[r2SCAN with HSE06 band edges] MgBeSe2 [I-42d, tetragonal], Mn substitutional on Mg, in the growth limit that most favours this defect: energy of formation for net charge -1 with the electron chemical potential at the VBM = 3.88 eV
[r2SCAN] RbHfF5 [Cmce, orthorhombic]: vibrational free energy at 50 K = 47 meV/atom, vibrational free energy at 100 K = 43 meV/atom, vibrational free energy at 200 K = 28 meV/atom, vibrational free energy at 298 K = 3 meV/atom, vibrational free energy at 600 K = -111 meV/atom, vibrational free energy at 1000 K = -321 meV/atom
[phonons at Γ and the response to a field (r2SCAN+rVV10)] Mg6As3P [P4_2/nmc, tetragonal]: zero-frequency dielectric constant ε(0) given to AMSET = 12.2, ħω_po = 35 meV
[HSE06] ZrTiO4 [P2/c, monoclinic], Zr self-interstitial (remark: further charges may be stable): ε(4+/2+) − Ev = 3.40 eV, Ec − ε(4+/2+) = 1.34 eV, ε(2+/+) − Ev = 3.54 eV, Ec − ε(2+/+) = 1.21 eV, ε(+/0) − Ev = 4.19 eV, Ec − ε(+/0) = 0.55 eV
[r2SCAN] FeCoPd4 [C2/m, monoclinic]: enthalpy of formation = -0.09 eV/atom
[r2SCAN] Ti4C2SbTe [P-6m2, hexagonal]: energy width ΔE of the hyperbolic window = 0.00 eV, mean ε2 over 800–2500 nm (interband only, no Drude term) = 37
[r2SCAN+rVV10] In2Pa2Se5 [Cmce]: unsigned on-site spin magnetic moment (Pa, w/ SOC) = 0.77 μB
[full matrix elements in PBEsol, on HSE06's bands] In2AlP3 [I-4m2, tetragonal]: electron mobility calculated with full electron–phonon matrix elements = 2000 cm² V⁻¹ s⁻¹
[r2SCAN] Sr3RhTi2O9 [P-3m1, trigonal]: net magnetization = 0.07 μB per atom
[r2SCAN] LaCu2Al3 [Cmcm, orthorhombic]: unscreened Drude plasma frequency ħω_p = 2.41 eV, unscreened plasma energy (minimum over polarisation directions) = 2.07 eV, energy of the lowest plasmon mode = 13.79 eV, LSPR quality factor −ε′/ε″ (λ = 633 nm) = 0.08, αs (opaque sample) = 39 %, fraction of daylight transmitted by a 10-nm-thick film = 20 %
[r2SCAN] LaCoC2 [Cc, monoclinic]: 5d orbital population per La atom (occupied states) = 1.9, occupied La 5d band centre relative to EF = -3.67 eV, 4f orbital population per La atom (occupied states) = 0.2, occupied La 4f band centre relative to EF = -2.18 eV, 3d orbital population per Co atom (occupied states) = 7.8, occupied Co 3d band centre relative to EF = -1.65 eV
[r2SCAN] NaSF5 [Pnma]: ΔE_hull = 60 meV/atom, cohesive energy Ec = 3.26 eV/atom, volumetric mass density = 2.55 g/cm^3
[r2SCAN] CaMn3O4 [Pmn2_1, orthorhombic]: enthalpy of formation = -2.19 eV/atom
[HISS] CoIn2 [Fddd, orthorhombic], uniaxial strain ε = +0.75% along [001]: electronic DOS in a window of about ±0.4 eV centered on the Fermi energy = 0.380 states/eV per atom, strain energy = 0.516 meV/atom, uniaxial normal stress (compression negative) = 1.261 GPa
[MACE-MPA-0 (machine-learned potential)] InGa4PSb4 [I-4, tetragonal]: enthalpy of formation = -0.18 eV/atom
[r2SCAN+rVV10] Hg3SeS2 [Imm2, orthorhombic]: volumetric mass density = 7.72 g/cm^3, E_compound − E_competing phases = 39 meV/atom, cohesive energy Ec = 2.05 eV/atom, DOS at EF = 0.00 per eV per atom
[r2SCAN+rVV10] rhombohedral NaBiO3(0001) grown on cubic NaCl(100): work of separation W_sep = 0.266 J/m^2, closest atomic contact across the interface = 2.58 Å, potential step due to the interface dipole = -1.13 eV
[r2SCAN] monoclinic ZrO2, H-Cl pair (H_i–Cl_O) (remark: the host may rearrange around Cl_O(+3)): pair binding energy for Cl_O^{3+} + H_i^{+} -> (Cl_O-H_i)^{4+} (positive if bound) = -0.24 eV
[r2SCAN] Hf4Ru5In [P4/mmm, tetragonal]: N(EF) = 0.21 per eV per atom
[PBEsol] RuIn3 [P42/mnm], -1.2% biaxial strain in the (110) plane (remark: without LO-TO splitting): highest Γ-point phonon frequency = 262 cm⁻¹
[r2SCAN+SOC] Sc2BiS4 [C2/m, monoclinic]: electronic DOS in a window of about ±0.2 eV centered on the Fermi energy = 0.154 states/eV per atom
[r2SCAN] YTi4Rh5 [P4/mmm, tetragonal]: colour parameter L* = 73, a* (CIELAB colour) = 3, CIELAB yellow-blue coordinate b* = -3, C* = 4
[r2SCAN] α-SnSe: calculated largest energy gap near the Fermi level = 0.915 eV, calculated E_LUMO − E_HOMO = 0.915 eV [lab value: band gap 0.88 eV (polycrystal, 95% dense, UV-Vis-NIR reflectance)]
[r2SCAN+rVV10] C7H7CoNO6 [C2/c]: ΔE_hull = 146 meV/atom, cohesive energy Ec = 5.08 eV/atom, volumetric mass density = 2.13 g/cm^3
[rev-vdW-DF2] hexagonal BN, uniaxial strain ε = +1% along [11-20]: calculated Eg = 4.08 eV [lab value: unstrained BN (hexagonal, P63/mmc): band gap 6.4 eV (approximate)]
[r2SCAN] (010) La2PtCu surface [Pmc2_1, orthorhombic], top layer LaCu, then LaPt: vacuum work function = 2.57 eV
[r2SCAN+U] Rb2LiVCl6 [C2/m]: 1D u_rms(Rb) at 0 K = 0.061 Å, 1D u_rms(Li) at 0 K = 0.106 Å, 1D u_rms(V) at 0 K = 0.047 Å, 1D u_rms(Cl) at 0 K = 0.066 Å
[r2SCAN] BaSn4(PO4)6 [R-3, rhombohedral]: εs = 7.1
[r2SCAN] WCu2Al [P4/mmm]: electronic DOS in a window of about ±0.2 eV centered on the Fermi energy = 0.233 states/eV per atom, mean Fermi velocity ⟨vF⟩ = 7.355 10⁵ m/s
[r2SCAN+rVV10] GeO2–TeO2 glass (22 mol% GeO2, 78 mol% TeO2) (remark: a learned potential made the glass): gravimetric density = 5.320 g/cm^3, Young's modulus (Y) = 48.380 GPa, average cation coordination number = 4.175, mean nearest-neighbour bond distance = 1.922 Å, energy of formation from the elements = -1.221 eV/atom
[r2SCAN with HSE06 band edges] Pb2O3 [P2_1/c, monoclinic], N substitutional on O, 4e site (0.06, 0.07, 0.36), in equilibrium with the decomposition products of the host (remark: further charges may be stable): formation energy ΔEf with the Fermi level at the center of the bandgap = 4.80 eV
[r2SCAN] Nowotny phase Nb5Si3N: imaginary part of the dielectric constant due to interband transitions at 3 eV = 15, imaginary part of the dielectric constant due to interband transitions at 5 eV = 13